We ran r2SCAN+rVV10 on triclinic IrY6Cl10 (space group P-1) and found that its energy above the ground-state hull is 0.0 meV per atom, its crystal binding energy relative to isolated atoms is 5.03 eV/atom, its DOS at the Fermi level is 0.09 per eV per atom, its γ_bare is 3.7 mJ/(mol K²), its ρ is 3.85 g/cc and its spin-orbit-corrected formation energy per atom is -2.277 eV/atom.

When rhombohedral Fe6Si (space group R-3m) is calculated with DFT (r2SCAN), the energy above the ground-state hull is 3 meV per atom, the crystal binding energy relative to isolated atoms is 4.80 eV/atom, the DOS at the Fermi level is 0.64 per eV per atom, the γ_bare is 10.64 mJ/(mol K²) and the ρ is 7.50 g/cc.

When monoclinic TiHf2Ca3As6 (space group C2/m) is calculated with DFT (r2SCAN), the energy above the ground-state hull is 7 meV per atom, the crystal binding energy relative to isolated atoms is 4.70 eV/atom, the DOS at the Fermi level is 0.15 per eV per atom, the γ_bare is 4.1 mJ/(mol K²), the ρ is 6.06 g/cc and the spin-orbit-corrected formation energy per atom is -1.293 eV/atom.

When LiRh (space group P-6m2) is calculated with DFT (r2SCAN), the energy above the ground-state hull is 0.0 meV per atom, the crystal binding energy relative to isolated atoms is 3.68 eV/atom, the DOS at the Fermi level is 0.54 per eV per atom, the γ_bare is 2.52 mJ/(mol K²) and the ρ is 6.95 g/cc. Measurements on it find a Sommerfeld coefficient of 7.2 mJ/(mol K²) (at low temperatures, from the specific heat, on single crystals).

We ran DFT (r2SCAN) on monoclinic MoNbTa4 (space group C2/m) and found that its energy above the ground-state hull is 13 meV per atom, its crystal binding energy relative to isolated atoms is 7.39 eV/atom, its DOS at the Fermi level is 1.08 per eV per atom, its γ_bare is 15.36 mJ/(mol K²), its ρ is 14.39 g/cc and its spin-orbit-corrected formation energy per atom is -0.077 eV/atom.

We ran DFT (r2SCAN) on orthorhombic MnMoP (space group Pnma) and found that its energy above the ground-state hull is 9 meV per atom, its crystal binding energy relative to isolated atoms is 4.59 eV/atom, its DOS at the Fermi level is 0.45 per eV per atom, its γ_bare is 3.15 mJ/(mol K²) and its ρ is 7.92 g/cc.

We ran DFT (r2SCAN) on orthorhombic AlRhLa (space group Pnma) and found that its energy above the ground-state hull is 6 meV per atom, its crystal binding energy relative to isolated atoms is 5.18 eV/atom, its DOS at the Fermi level is 0.60 per eV per atom, its γ_bare is 4.26 mJ/(mol K²) and its ρ is 7.08 g/cc.

When Y3Ni2In4 (space group P-6) is calculated with DFT (r2SCAN), the energy above the ground-state hull is 0.0 meV per atom, the crystal binding energy relative to isolated atoms is 4.07 eV/atom, the DOS at the Fermi level is 0.34 per eV per atom, the γ_bare is 7.11 mJ/(mol K²) and the ρ is 7.20 g/cc.

When orthorhombic Pd6La5 (space group Cmmm) is calculated with DFT (r2SCAN), the energy above the ground-state hull is 18 meV per atom, the crystal binding energy relative to isolated atoms is 4.86 eV/atom, the DOS at the Fermi level is 0.69 per eV per atom, the γ_bare is 17.8 mJ/(mol K²) and the ρ is 8.08 g/cc.

When orthorhombic Ni2TiZr2 (space group Immm) is calculated with DFT (r2SCAN), the energy above the ground-state hull is 63 meV per atom, the crystal binding energy relative to isolated atoms is 5.38 eV/atom, the DOS at the Fermi level is 1.21 per eV per atom, the γ_bare is 14.25 mJ/(mol K²) and the ρ is 6.88 g/cc.

We ran DFT (r2SCAN) on orthorhombic In3ZnLa2 (space group Pmm2) and found that its energy above the ground-state hull is 29 meV per atom, its crystal binding energy relative to isolated atoms is 3.36 eV/atom, its DOS at the Fermi level is 0.59 per eV per atom, its γ_bare is 8.40 mJ/(mol K²) and its ρ is 6.99 g/cc.

When LaHfN2 (space group R-3m) is calculated with DFT (r2SCAN), the energy above the ground-state hull is 0.0 meV per atom, the crystal binding energy relative to isolated atoms is 6.74 eV/atom, the DOS at the Fermi level is 0.27 per eV per atom, the γ_bare is 2.52 mJ/(mol K²), the ρ is 10.02 g/cc and the spin-orbit-corrected formation energy per atom is -1.774 eV/atom.